Simulation summary

Ti3NbCo4Si4 (Pm, No. 6) by r²SCAN → cell volume per atom 14.5 A^3/atom
Fr2MnI2Cl4 (I4/mmm, No. 139), +0.5% biaxial strain parallel to (001) by PBEsol → cell volume per atom 32.5 A^3/atom
Sr2ZnAsSb (Cmc21, No. 36) by HSE06 → cell volume per atom 30.3 A^3/atom
Al2PAsO8 (Cmmm, No. 65) by PBEsol → cell volume per atom 8.6 A^3/atom
NaTe3 (C2/m) by PBEsol → cell volume per atom 35.6 A^3/atom
Ba2Co(OH)6 (P21/c, No. 14) by r²SCAN+U → cell volume per atom 10.7 A^3/atom; vs lab value: volume = 10.73 Å³/atom (298 K, diffraction)
calcite-type vanadium borate (R-3c, No. 167) by r²SCAN+U → cell volume per atom 9.0 A^3/atom; vs lab value: volume = 8.64 Å³/atom (diffraction)
Rb2SrUTe4 (P2/m, No. 10) by r²SCAN+rVV10 → cell volume per atom 39.6 A^3/atom
Cs3Sr2Br2Cl5 (I4/mmm, No. 139) by r²SCAN+rVV10 → cell volume per atom 38.0 A^3/atom
C2H2N6O4 (P21/c, No. 14), at a pressure of 6 GPa by BEEF-vdW → cell volume per atom 9.6 A^3/atom; vs lab value: C2H2N6O4 (P21/c) at ambient pressure: volume = 11.47 Å³/atom (293 K, diffraction)
LaSn6Ru3IrTe6 (R3, No. 146) by r²SCAN → cell volume per atom 24.6 A^3/atom
Ca3LaAs3 (R3c, No. 161) by r²SCAN+rVV10 → cell volume per atom 26.1 A^3/atom
Y7Co2Bi2 (Imm2, No. 44) by r²SCAN → cell volume per atom 27.6 A^3/atom
BaV3O8 (P21/m, No. 11) by r²SCAN+U → cell volume per atom 13.5 A^3/atom
ordered CsGaBr1.5Cl1.5 (P1, No. 1) by PBEsol → cell volume per atom 36.5 A^3/atom
RbScSnCl6 (P312, No. 149) by r²SCAN+rVV10 → cell volume per atom 31.8 A^3/atom
KCuAsCl6 (C2, No. 5) by r²SCAN+rVV10 → cell volume per atom 26.6 A^3/atom
Pb3ZnSSe3 (Amm2, No. 38) by HSE06 → cell volume per atom 28.2 A^3/atom
KNa2PuO5 (Immm, No. 71) by r²SCAN → cell volume per atom 15.3 A^3/atom
Ti7SnB12Sb (P3m1, No. 156) by r²SCAN → cell volume per atom 10.8 A^3/atom
Co2Pt3Ni2 (I4mm), +2.4% uniaxial strain along [110] by r²SCAN (remark: doubtful: the cells may be in different spin or electronic states, so their differences needn't come from the stated change) → cell volume per atom 12.9 A^3/atom
ordered In0.8Al0.2P0.2Sb0.8 (R3m, No. 160) by PET-OMat-S (machine-learned potential) → cell volume per atom 33.2 A^3/atom
ordered La2Se1.5S1.5 (Pmc21, No. 26) by PBEsol → cell volume per atom 25.6 A^3/atom
SrTiC (Cmme, No. 67) by r²SCAN → cell volume per atom 26.2 A^3/atom